With HSE06, we obtain for (H$_3$O)Cr(H$_5$O$_2$)F$_5$·2H$_2$O (Pc) a theoretical E$_g$^dir of 5.50 eV.
Calculations on AgCrF$_6$ (P$\bar{1}$) with r²SCAN+U+rVV10 yield a theoretical E$_g$^dir of 0.72 eV.
Calculations on SrCu(HF$_2$)F$_4$ (P$\bar{1}$) with r2SCAN yield a theoretical E$_g$^dir of 1.91 eV.
Calculations on Na$_4$PuO$_4$(OH)$_3$·2H$_2$O (P$\bar{1}$) with r²SCAN+U yield a theoretical E$_g$^dir of 2.55 eV and a theoretical fundamental gap including spin–orbit effects of 2.02 eV.
With HSE06, we obtain for Tl4PuCl7 (C2/m) a theoretical E$_g$^dir of 3.66 eV.
With HSE06, we obtain for K$_3$AcNp$_2$Se$_6$ (C2/m) a theoretical E$_g$^dir of 1.63 eV.
Calculations on Cs$_2$Pa$_3$IrO$_{12}$ (C2/m) with r2SCAN yield a theoretical E$_g$^dir of 0.17 eV.
With HSE06, we obtain for Ca$_3$V$_5$O$_{12}$ (C2/c) a theoretical E$_g$^dir of 2.11 eV.
With HSE06, we obtain for C$_{18}$H$_{13}$N$_3$O$_3$ (P$\bar{1}$) a theoretical E$_g$^dir of 1.83 eV and a theoretical fundamental gap including spin–orbit effects of 1.83 eV.
Calculations on CaCu$_3$Pt$_4$O$_{12}$ (Im$\bar{3}$) with HSE06 yield a theoretical E$_g$^dir of 2.01 eV and a theoretical fundamental gap including spin–orbit effects of 2.03 eV.
With HSE06, we obtain for MgCdSi2P4 (I-4) a theoretical E$_g$^dir of 2.11 eV.
With HSE06, we obtain for SrBi$_6$V$_4$O$_{20}$ (P$\bar{1}$) a theoretical E$_g$^dir of 4.14 eV.
With HSE06, we obtain for SrB2H6 (R3m) a theoretical E$_g$^dir of 5.63 eV and a theoretical fundamental gap including spin–orbit effects of 5.62 eV.
With HSE06, we obtain for Mg$_2$TiTa$_2$N$_6$ (C2/m) a theoretical E$_g$^dir of 2.23 eV, a theoretical fundamental gap including spin–orbit effects of 1.65 eV and a theoretical direct band gap with SOC of 2.24 eV.
Calculations on AmB$_4$O$_7$ (Pmn2$_1$) with HSE06 yield a theoretical E$_g$^dir of 3.75 eV.
With HSE06, we obtain for Cs$_2$ZnSn (Cmcm) a theoretical E$_g$^dir of 1.06 eV, a theoretical fundamental gap including spin–orbit effects of 1.07 eV and a theoretical direct band gap with SOC of 1.07 eV.
Calculations on BiAl2S4 (P4/nnc) with HSE06 yield a theoretical E$_g$^dir of 3.46 eV.
With HSE06, we obtain for NaLiPaS$_3$ (P2$_1$/m) a theoretical E$_g$^dir of 2.09 eV.
With r²SCAN+rVV10, we obtain for C$_{10}$H$_{10}$ClNO$_4$ (P2$_1$/m) a theoretical E$_g$^dir of 3.19 eV.
Calculations on CsRb$_2$WCl$_8$ (P$\bar{1}$) with HSE06 yield a theoretical E$_g$^dir of 1.36 eV.
Calculations on K$_3$Er$_2$(PO$_4$)$_3$ (C2/c) with HSE06 (remark: 4f levels left out) yield a theoretical E$_g$^dir of 6.91 eV and a theoretical fundamental gap including spin–orbit effects of 6.91 eV.
With HSE06, we obtain for ZnH2 (Cmce) a theoretical E$_g$^dir of 3.44 eV.
With r²SCAN+rVV10, we obtain for C$_8$H$_{12}$Ag$_2$N$_4$O$_6$S (C2/c) a theoretical E$_g$^dir of 1.59 eV.
Calculations on Na$_2$PbHgF$_8$ (P2/m) with HSE06 yield a theoretical E$_g$^dir of 4.41 eV, a theoretical fundamental gap including spin–orbit effects of 3.97 eV and a theoretical direct band gap with SOC of 4.30 eV.
With HSE06, we obtain for Cs$_2$NiRh$_2$Se$_4$ (Fmmm) a theoretical E$_g$^dir of 1.57 eV.
With HSE06, we obtain for Ag$_2$HfTe$_3$ (P2$_1$/m) a theoretical E$_g$^dir of 0.71 eV, a theoretical fundamental gap including spin–orbit effects of 0.69 eV and a theoretical direct band gap with SOC of 0.71 eV.
With HSE06, we obtain for Na8CdPdSc4O12 (P-1) a theoretical E$_g$^dir of 3.85 eV and a theoretical fundamental gap including spin–orbit effects of 3.68 eV.
With HSE06, we obtain for CaSn$_4$Se$_5$ (Immm) a theoretical E$_g$^dir of 0.40 eV, a theoretical fundamental gap including spin–orbit effects of 0.24 eV and a theoretical direct band gap with SOC of 0.30 eV.
With HSE06, we obtain for columbite magnesium niobate a theoretical E$_g$^dir of 5.20 eV and a theoretical fundamental gap including spin–orbit effects of 5.20 eV. Experiment gives MgNb2O6 (Pbcn) an optical gap of 4.2 eV (single crystal, 15 K, optical absorption edge).
Calculations on LiPaBr$_6$ (C2/m) with HSE06 yield a theoretical E$_g$^dir of 3.33 eV, a theoretical fundamental gap including spin–orbit effects of 3.10 eV and a theoretical direct band gap with SOC of 3.12 eV.
With HISS, we obtain for Li$_2$In$_2$SiSe$_6$ (Cc) (r2SCAN+rVV10 optimized structure) a theoretical E$_g$^dir of 2.82 eV. When it is measured, the band gap is 2.54 eV (powder).
With HSE06, we obtain for ilmenite-type zinc metasilicate a theoretical E$_g$^dir of 6.15 eV, a crystal density of 5.24 g/cm³ and an energy relative to the most stable decomposition products of 142 meV atom⁻¹. In the lab, ZnSiO3 (R-3) shows a density of 5.253 g/cm³ (ilmenite, X-ray density, powder X-ray diffraction).